formula, space group, system, functional, remark, result, experiment
MgGa2Sb2, R-3m, -, MACE-MPA-0 (machine-learned potential), -, frequency of the lowest Γ-point optical mode (negative values denote imaginary frequencies) 45.39 cm⁻¹, -
Lu3CuSiS7, P63, -, r²SCANh, -, enthalpy of formation -1.71 eV per atom, -
Ba2MoO5, P4mm, -, "at 0 K, r²SCAN", -, maximum r_ij^S 7.01 pm/V; constant-strain EO figure of merit n³r in the most favorable direction 54.8 pm/V; maximum clamped EO figure of merit n³r/ε_r (ε_r in the field direction) 3.13 pm/V, -
CoAg, P-6m2, -, DFT-PBE, -, atomic volume 14.6 Å^3/atom, -
RbMn4O8, C2/m, -, DFT-r2SCAN, the magnetic order is undecided, magnetic moment per atom 0.00 μ_B/atom, -
Cs3ZnI5, I4/mcm, -, r²SCAN+rVV10, -, enthalpy of formation -1.46 eV per atom, -
monoclinic NdPO4, -, -, DFT-r2SCAN, -, atomic volume 12.3 Å^3/atom, volume 12.14 Å³/atom (diffraction)
Ba–S center in GaN, -, -, VASP (PBE+U), -, energy level above the valence-band maximum (VBM) 1.101 eV; classical barrier for hole capture 0.210 eV; decimal logarithm of the coefficient of hole capture -9.65 cm³/s; emitted photon energy hν 1.69 eV, -
HfSSe, P3m1, "nanosheet, 2 layers", PET-MAD-S 1.6+D3(BJ) (machine-learned potential), -, cleavage energy 0.35 J/m2, -
ScFe4Ga8, I4/mmm, -, DFT-r2SCAN, -, magnetic moment per atom 0.63 μ_B/atom, -
Ta3W3Al2, R32, -, EAM (force field), -, C44 102.3 GPa; Voigt-Reuss-Hill Poisson ratio ν_VRH 0.328; longitudinal wave speed c_L in a polycrystal 4.891 km/s; polycrystalline transverse sound velocity 2.474 km/s; Debye temperature derived from elastic moduli 317.6 K, -
TiAl3-type TaGa3, -, +1.2% biaxial strain in the (001) plane, DFT-PBEsol, -, lattice parameter a 3.822 Å; c 8.582 Å; ρ 10.34 g/cm3; average nearest-neighbor distance 2.702 Å; shortest Ta–neighbor distance in the first coordination shell 2.702 Å; first-shell Ta bond distance (max.) 2.873 Å, "unstrained TaGa3 (I4/mmm): a = 3.79, c = 8.94 Å (diffraction)"